r2SCAN run on Li2O6SnTe (Pnn2, No. 34) finished: position of the strongest Raman peak = 731 cm⁻¹, area % of the strongest Raman peak = 18, scattering efficiency of the strongest Raman line = 73 ×10⁻⁹ per cm per sr, differential Raman cross section per unit volume summed over all lines = 400 ×10⁻⁹ per cm per sr, average high-frequency dielectric constant ε_∞ = 3.52
r2SCAN run on SrZn5 (P6/mmm) finished: position of the strongest Raman peak = 119 cm⁻¹
r²SCAN+rVV10 and r²SCAN run on AuPS2 (Pm, No. 6) finished: position of the strongest Raman peak = 113 cm⁻¹, area % of the strongest Raman peak = 33, scattering efficiency of the strongest Raman line = 3100 ×10⁻⁹ per cm per sr, differential Raman cross section per unit volume summed over all lines = 9500 ×10⁻⁹ per cm per sr, average high-frequency dielectric constant ε_∞ = 7.15
r2SCAN run on cuprous oxide (Cu2O) (Cmcm, No. 63) finished: position of the strongest Raman peak = 96 cm⁻¹, area % of the strongest Raman peak = 75, scattering efficiency of the strongest Raman line = 1800 ×10⁻⁹ per cm per sr, differential Raman cross section per unit volume summed over all lines = 2400 ×10⁻⁹ per cm per sr, average high-frequency dielectric constant ε_∞ = 7.76; vs experiment: Cu2O (Pn-3m): electronic permittivity = 6.46
r2SCAN run on CaSn(SO4)3 (R3c) finished: position of the strongest Raman peak = 651 cm⁻¹, area % of the strongest Raman peak = 23, scattering efficiency of the strongest Raman line = 54 ×10⁻⁹ per cm per sr, differential Raman cross section per unit volume summed over all lines = 230 ×10⁻⁹ per cm per sr, average high-frequency dielectric constant ε_∞ = 2.39
r2SCAN run on BiGaO6Te (P312, No. 149) finished: position of the strongest Raman peak = 705 cm⁻¹, area % of the strongest Raman peak = 59, scattering efficiency of the strongest Raman line = 490 ×10⁻⁹ per cm per sr, differential Raman cross section per unit volume summed over all lines = 830 ×10⁻⁹ per cm per sr, average high-frequency dielectric constant ε_∞ = 4.66
r2SCAN run on thallium dihydrogen phosphite (TlH2PO3) (Pna21, No. 33) finished: position of the strongest Raman peak = 2446 cm⁻¹, area % of the strongest Raman peak = 13, scattering efficiency of the strongest Raman line = 73 ×10⁻⁹ per cm per sr, differential Raman cross section per unit volume summed over all lines = 550 ×10⁻⁹ per cm per sr, average high-frequency dielectric constant ε_∞ = 3.00
r2SCAN run on B6BrCs3H12S4 (P63mc, No. 186) finished: position of the strongest Raman peak = 2482 cm⁻¹, area % of the strongest Raman peak = 24, scattering efficiency of the strongest Raman line = 150 ×10⁻⁹ per cm per sr, differential Raman cross section per unit volume summed over all lines = 650 ×10⁻⁹ per cm per sr, average high-frequency dielectric constant ε_∞ = 2.94
r2SCAN run on As2O9Te2 (Cc, No. 9) finished: position of the strongest Raman peak = 428 cm⁻¹, area % of the strongest Raman peak = 12, scattering efficiency of the strongest Raman line = 140 ×10⁻⁹ per cm per sr, differential Raman cross section per unit volume summed over all lines = 1200 ×10⁻⁹ per cm per sr, average high-frequency dielectric constant ε_∞ = 3.96
r2SCAN run on Mg3ZnO4 (P4/mmm) finished: position of the strongest Raman peak = 623 cm⁻¹, area % of the strongest Raman peak = 51, scattering efficiency of the strongest Raman line = 8.5 ×10⁻⁹ per cm per sr, differential Raman cross section per unit volume summed over all lines = 17 ×10⁻⁹ per cm per sr, average high-frequency dielectric constant ε_∞ = 3.40
r²SCAN+rVV10 and r²SCAN run on 3R-MoS2 (R3m) finished: position of the strongest Raman peak = 416 cm⁻¹, area % of the strongest Raman peak = 51, scattering efficiency of the strongest Raman line = 2200 ×10⁻⁹ per cm per sr, differential Raman cross section per unit volume summed over all lines = 4400 ×10⁻⁹ per cm per sr, average high-frequency dielectric constant ε_∞ = 11.85; vs experiment: MoS2 (2H, P63/mmc): electronic permittivity = 6.25 (single crystal, along c, 298 K, infrared reflectance)
r²SCAN+rVV10 and r²SCAN run on ZrWMoO8 (P3m1) finished: position of the strongest Raman peak = 781 cm⁻¹, area % of the strongest Raman peak = 39, scattering efficiency of the strongest Raman line = 420 ×10⁻⁹ per cm per sr, differential Raman cross section per unit volume summed over all lines = 1100 ×10⁻⁹ per cm per sr, average high-frequency dielectric constant ε_∞ = 3.80
r2SCAN run on Gd2S3-type scandium oxide (Pnma, No. 62) finished: position of the strongest Raman peak = 421 cm⁻¹, area % of the strongest Raman peak = 22, scattering efficiency of the strongest Raman line = 120 ×10⁻⁹ per cm per sr, differential Raman cross section per unit volume summed over all lines = 550 ×10⁻⁹ per cm per sr, average high-frequency dielectric constant ε_∞ = 5.15; vs experiment: Sc2O3 (Ia-3): electronic permittivity = 3.96 (square of refractive index)
r2SCAN run on Ca(SCN)2 (C2/c) finished: position of the strongest Raman peak = 157 cm⁻¹, area % of the strongest Raman peak = 16, scattering efficiency of the strongest Raman line = 270 ×10⁻⁹ per cm per sr, differential Raman cross section per unit volume summed over all lines = 1700 ×10⁻⁹ per cm per sr, average high-frequency dielectric constant ε_∞ = 3.51
r2SCAN run on Al2CS (P-4m2, No. 115) finished: position of the strongest Raman peak = 237 cm⁻¹, area % of the strongest Raman peak = 52, scattering efficiency of the strongest Raman line = 110 ×10⁻⁹ per cm per sr, differential Raman cross section per unit volume summed over all lines = 200 ×10⁻⁹ per cm per sr, average high-frequency dielectric constant ε_∞ = 6.27
r²SCAN+rVV10 and r²SCAN run on Cl5RbSn2 (I4/mcm, No. 140) finished: position of the strongest Raman peak = 119 cm⁻¹, area % of the strongest Raman peak = 37, scattering efficiency of the strongest Raman line = 520 ×10⁻⁹ per cm per sr, differential Raman cross section per unit volume summed over all lines = 1400 ×10⁻⁹ per cm per sr, average high-frequency dielectric constant ε_∞ = 3.92
r2SCAN run on BCl4KO12S4 (Cc, No. 9) finished: position of the strongest Raman peak = 392 cm⁻¹, area % of the strongest Raman peak = 9, scattering efficiency of the strongest Raman line = 29 ×10⁻⁹ per cm per sr, differential Raman cross section per unit volume summed over all lines = 310 ×10⁻⁹ per cm per sr, average high-frequency dielectric constant ε_∞ = 2.19
r2SCAN run on SrGaPO (P63mc) finished: position of the strongest Raman peak = 286 cm⁻¹, area % of the strongest Raman peak = 41, scattering efficiency of the strongest Raman line = 260 ×10⁻⁹ per cm per sr, differential Raman cross section per unit volume summed over all lines = 630 ×10⁻⁹ per cm per sr, average high-frequency dielectric constant ε_∞ = 6.24
r²SCAN+rVV10 and r²SCAN run on MoSe6W2 (P-6m2, No. 187) finished: position of the strongest Raman peak = 253 cm⁻¹, area % of the strongest Raman peak = 55, scattering efficiency of the strongest Raman line = 1800 ×10⁻⁹ per cm per sr, differential Raman cross section per unit volume summed over all lines = 3200 ×10⁻⁹ per cm per sr, average high-frequency dielectric constant ε_∞ = 11.50
r2SCAN run on SmOCl (P4/nmm) finished: position of the strongest Raman peak = 501 cm⁻¹, average high-frequency dielectric constant ε_∞ = 4.06
r²SCAN+rVV10 and r²SCAN run on Ag2BaSe4Si (I222, No. 23) finished: position of the strongest Raman peak = 223 cm⁻¹, area % of the strongest Raman peak = 35, scattering efficiency of the strongest Raman line = 1500 ×10⁻⁹ per cm per sr, differential Raman cross section per unit volume summed over all lines = 4300 ×10⁻⁹ per cm per sr, average high-frequency dielectric constant ε_∞ = 6.61
r2SCAN run on F3PS4Sn3 (R3, No. 146) finished: position of the strongest Raman peak = 130 cm⁻¹, area % of the strongest Raman peak = 17, scattering efficiency of the strongest Raman line = 490 ×10⁻⁹ per cm per sr, differential Raman cross section per unit volume summed over all lines = 2900 ×10⁻⁹ per cm per sr, average high-frequency dielectric constant ε_∞ = 4.35
r2SCAN run on strontium peroxide (SrO2) (Pnma, No. 62) finished: position of the strongest Raman peak = 883 cm⁻¹, area % of the strongest Raman peak = 55, scattering efficiency of the strongest Raman line = 130 ×10⁻⁹ per cm per sr, differential Raman cross section per unit volume summed over all lines = 240 ×10⁻⁹ per cm per sr, average high-frequency dielectric constant ε_∞ = 2.97
r2SCAN run on BaO4SrTi (I4mm, No. 107) finished: position of the strongest Raman peak = 551 cm⁻¹, area % of the strongest Raman peak = 42, scattering efficiency of the strongest Raman line = 150 ×10⁻⁹ per cm per sr, differential Raman cross section per unit volume summed over all lines = 360 ×10⁻⁹ per cm per sr, average high-frequency dielectric constant ε_∞ = 4.66